DFT results

InVBr2F (P4/mmm, #123); r²SCAN+U; volume: 23.8 Å³ per atom
Hg2SiS4 (I-42m, #121); SG4; volume: 24.1 Å³ per atom
C8H10N8O4Zn2 (C2/c); r²SCAN+rVV10; volume: 12.3 Å³ per atom; vs expt.: volume 12.49 Å³/atom (293 K, diffraction)
Y3Mg3Ir2Ag (P-62m); r²SCAN; volume: 21.3 Å³ per atom
Fe21Al2B6 (Fm-3m, #225); r²SCAN; volume: 10.5 Å³ per atom
RuCu8 (I4/mmm, #139); PBEsol; volume: 11.6 Å³ per atom
H3OCl (R3m, #160); PBEsol+D3(BJ); volume: 10.9 Å³ per atom
MgAg2SnTe4 (I-42m, #121); PBEsol; volume: 32.7 Å³ per atom